DFT results

We ran DFT-r2SCAN on the Zn/ZnS(110) interface and found that its interface energy is 0.81 J m-2.
When AuTe2F [Cm] is calculated with r²SCAN+rVV10, the layer exfoliation energy is 29.0 meV/Å², the per-atom exfoliation energy is 133 meV/atom, the electrostatic potential step across the monolayer is 1.37 eV and the layer thickness between outermost atomic planes is 3.67 Å.
We ran r²SCAN+rVV10 on amorphous SiO2–B2O3 (88.3 mol% SiO2, 11.7 mol% B2O3) (remark: a learned potential made the glass; the cells have voids) and found that its optical relative permittivity ε_opt is 2.15 and its ε(0) is 3.72.
We ran DFT-r2SCAN on Pt2ScSn [No. 63] and found that its real part of the dielectric function at 633 nm is 1.3 and its imaginary part of the relative permittivity at 633 nm is 17.
When InLaMg2 [No. 216] is calculated with DFT-r2SCAN, the CIE L* is 84, the a* (CIELAB colour) is -1, the CIELAB b* is -4 and the CIE 1976 a,b chroma is 4.
When Hf2Nb3Si4 [P21/c] is calculated with DFT-r2SCAN, the elastic tensor component C11 is 329 GPa, the elastic tensor component C12 is 127 GPa, the elastic tensor component C13 is 96.3 GPa, the elastic tensor component C22 is 336 GPa, the elastic tensor component C23 is 93.4 GPa and the elastic tensor component C33 is 356 GPa.
We ran r²SCAN+U+rVV10 on Br2Mn2O3Te [No. 11] and found that its principal EFG component V_zz at the Te site is -43.4 ×10²¹ V/m² and its electric field gradient asymmetry η at the tellurium nucleus is 0.10.
We ran r²SCAN+rVV10 on As3Se2Te [No. 164] and found that its magnetization M is 0.0 μB/atom.
When CrF6FeIn [No. 5] is calculated with r²SCAN+U, the mean Bader atomic volume of iron is 10.2 Å^3, the mean Bader atomic volume of indium is 30.8 Å^3, the mean Bader atomic volume of chromium is 7.6 Å^3 and the mean Bader atomic volume of fluorine is 15.6 Å^3.
We ran DFT-r2SCAN on Cu5MgS5Se [No. 156] (-1.5% (0001) biaxial strain) and found that its DOS within ~0.4 eV of E_F is 0.658 states/eV per atom, its E_strain is 3.124 meV/atom and its avg. in-plane stress (+ = tension) is -1.748 GPa.
We ran DFT-r2SCAN on Mg3S4Te2Zn3 [No. 156] (remark: without LO-TO splitting) and found that its maximum zone-center phonon frequency (no LO-TO splitting) is 403 cm^-1.
We ran DFT-PBEsol on Ag5V [No. 10] (under 6 GPa) and found that its DOS within ~0.4 eV of E_F is 0.614 states/eV per atom and its largest on-site spin moment is 2.455 μB.
We ran DFT-r2SCAN on Al4CdP4Se [No. 160] (300 K) and found that its lattice thermal conductivity (k_L) is 17 W m-1 K-1, its lattice thermal conductivity κ_pure of isotopically pure material is 17 W m-1 K-1, its lattice thermal conductivity at a crystallite size of 100 nm is 10 W m-1 K-1, its thermal diffusivity of the lattice is 10 mm²/s, its C_V per unit volume is 1.62 MJ/(m³ K) and its anharmonic phonon linewidth as a percentage of phonon frequency (weighted by heat capacity) is 0.54.
We ran DFT-r2SCAN on Pt6Ag2B [Fm-3m] and found that its formation energy is -0.1 eV/atom.
When M'-LuO4Ta is calculated with DFT-r2SCAN, the formation energy is -3.6 eV/atom.
We ran DFT-r2SCAN on Ag2MgSiTe4 [No. 31] and found that its bulk modulus K is 42 GPa.
When BaF4Mg [No. 36] (300 K) is calculated with DFT-r2SCAN, the intragranular κ_lat along the a axis (grain size 100 nm) is 1.6 W m-1 K-1, the κ_L along b in a single 100 nm grain is 0.97 W m-1 K-1 and the single-grain lattice thermal conductivity κ_l (c axis, 100 nm grain) is 1.4 W m-1 K-1.
We ran HSE06 + spin-orbit coupling on Ag2CdSSnTe3 [No. 8] and found that its undoped electrical conductivity normalised by relaxation time τ (third principal axis, 300 K) is 1.1e-05 ×10¹⁸ per Ω m s, its undoped electrical conductivity normalised by relaxation time τ (third principal axis, 600 K) is 0.0085 ×10¹⁸ per Ω m s and its undoped electrical conductivity normalised by relaxation time τ (third principal axis, 900 K) is 0.11 ×10¹⁸ per Ω m s.
When Na2PdTeO6 [P-31c] is calculated with DFT-r2SCAN, the 2p orbital population per O atom (occupied states) is 5.0 and the centroid of the occupied O 2p PDOS (E_VBM = 0) is -2.65 eV.
We ran r²SCAN with HSE06 band edges on Cr substituting for Zr in Cs2F6Zr [No. 164] and found that its (+/0) charge transition level above the VBM is 2.51 eV, its donor ionization energy (+/0) is 6.71 eV, its acceptor ionization energy (0/-) is 4.80 eV and its (0/-) charge transition level below the CBM is 4.41 eV.
We ran DFT-HSE06 on AsGa4P2Sb [No. 6] and found that its bulk modulus K is 75 GPa.
When Sc2BiSb [P3m1] (2 + 2 superlattice) is calculated with MACE-MPA-0 (machine-learned potential), the formation energy is -0.8 eV/atom.
When K3Bi3ZrS8 [R-3m] is calculated with DFT-HSE06, the calculated band-gap energy is 2.5 eV.
We ran r²SCAN+U+rVV10 on CuNpO8Te2 [No. 2] and found that its mean atomic volume is 15 A^3/atom.
When O3SrV [No. 11] is calculated with r²SCAN+U, the elastic tensor component C44 is 36.1 GPa, the elastic tensor component C55 is 29.7 GPa, the elastic tensor component C66 is 76.1 GPa, the elastic tensor component C15 is 11.4 GPa, the elastic tensor component C25 is 0.0 GPa and the elastic tensor component C35 is 23.9 GPa.
When S vacancy in Y2ZnS4 [Pnma] (site 8d at 0.17 0.52 0.25) is calculated with r²SCAN with HSE06 band edges (remark: further charges may be stable), the (2+/0) charge transition level above the VBM is 2.01 eV and the (2+/0) charge transition level below the CBM is 1.37 eV.
We ran DFT-HSE06 on HInO2 [No. 31] and found that its calculated band-gap energy is 3.6 eV. In experiments on it, the optical gap is 3.7 eV (at an unstated temperature, by diffuse reflectance, on a powder).
When Cs2CuH3 [P63/mmc] is calculated with r²SCAN+rVV10, the mean Bader atomic volume of cesium is 39.1 Å^3, the mean Bader atomic volume of copper is 24.3 Å^3 and the mean Bader atomic volume of hydrogen is 13.1 Å^3.
When a cubic Si(110)/chalcopyrite AgAlTe2(101) heterostructure is calculated with r²SCAN+rVV10 with HSE06 band edges, the valence band lineup (film measured from the substrate) is -0.0539 eV and the conduction band lineup (film measured from the substrate) is -0.900 eV.
When Sr2CaMnO6 [Pm] is calculated with DFT-HSE06, the max. abs. magnetic moment per Mn atom (within atomic spheres) is 2.51 μB and the max. abs. magnetic moment per O atom (within atomic spheres) is 0.47 μB.
When C18H14Cl4CuN4O10 [P-1] is calculated with r²SCAN+rVV10, the absolute difference between majority- and minority-spin VBM energies is 0.03 eV and the absolute difference between majority- and minority-spin CBM energies is 0.05 eV.
We ran DFT-r2SCAN on AlSiSr [No. 187] and found that its one-dimensional rms displacement of Sr atoms at 298 K is 0.093 Å, its one-dimensional rms displacement of Al atoms at 298 K is 0.115 Å and its one-dimensional rms displacement of Si atoms at 298 K is 0.100 Å.